DFT results

AlPS3Se (space group P1)
functional: DFT (r2SCAN)
average volume per atom: 24 Å3/atom

zirconium germanide Zr3Ge (space group Pm-3m, cubic)
functional: DFT (PBEsol)
average volume per atom: 20 Å3/atom

magnesium tin selenide MgSn2Se3 (space group C2/m, monoclinic), Imm2 ordered phase
functional: hybrid DFT (HSE06)
average volume per atom: 25 Å3/atom

AuPd (space group Pmmn)
functional: vdW-DF3-opt1
average volume per atom: 16 Å3/atom

HfTa3Nb3C7 (space group R3m), at 2.5 GPa
functional: DFT (r2SCAN)
average volume per atom: 11 Å3/atom

Ba2Fe2As2N (space group C2/m, monoclinic)
functional: DFT (r2SCAN)
average volume per atom: 22 Å3/atom

strontium telluride Sr32Te31 (space group Pm-3m, cubic), non-spin-polarized
functional: r2SCAN+rVV10
average volume per atom: 37 Å3/atom

Sc-Ir-Pt compound Sc4IrPt5 (space group C2/m, monoclinic)
functional: DFT (r2SCAN)
average volume per atom: 17 Å3/atom

Pt-Mn-Al compound Pt2MnAl (space group I4/mmm, tetragonal)
functional: DFT (r2SCAN)
average volume per atom: 15 Å3/atom

BiO2 (space group P42/mnm)
functional: DFT (r2SCAN)
average volume per atom: 15 Å3/atom
lab value: BiO2 (P21/m): volume 23.80 Å³/atom (298 K, diffraction)

Hg3(SO4)S2 (space group Cmc21, orthorhombic)
functional: r2SCAN+rVV10
average volume per atom: 18 Å3/atom

Ti2Zn3Al3 (space group Pmmm)
functional: r2SCAN+rVV10
average volume per atom: 15 Å3/atom

zirconium ruthenium iodide ZrRuI6 (space group P31m, trigonal)
functional: r2SCAN+rVV10
average volume per atom: 36 Å3/atom

Ru-Pt compound Ru7Pt (space group P-6m2, hexagonal)
functional: r2SCAN+SOC
average volume per atom: 14 Å3/atom

Ge3Sn4 (space group R3m, rhombohedral)
functional: DFT (r2SCAN)
average volume per atom: 30 Å3/atom

MgCoSi2O6 (space group C2/c)
functional: r2SCAN+U
average volume per atom: 11 Å3/atom